LiBaCrF6 (#14) / HSE06 hybrid DFT / theoretical band gap: 5.90 eV
Sc3Co2Al (#123) / r2SCAN meta-GGA / theoretical band gap: 0.00 eV
10H-SiC (#156), +1% biaxial strain in the (10-10) plane, other dimensions held / TASK / theoretical band gap: 2.58 eV [experiment: unstrained SiC (phase not stated): band gap = 3.0 eV (300 K, hexagonal polytype, c = 15.117 A)]
ordered Mg0.4Cd0.4Hg0.2Te (#44), +1.6% biaxial strain in the (100) plane / ωB97X (remark: doubtful: the k-mesh, or the interpolation on it, may be too coarse) / theoretical band gap: 6.27 eV
Ag2In2GeSe6 (#9), on the r2SCAN+rVV10 structure / G₀W₀@r2SCAN / theoretical band gap: 1.49 eV [experiment: band gap = 1.55 eV (300 K, optical absorption edge)]
InBr2I (#194), on the lattice of TlBr2I / GGA-PBEsol / theoretical band gap: 1.14 eV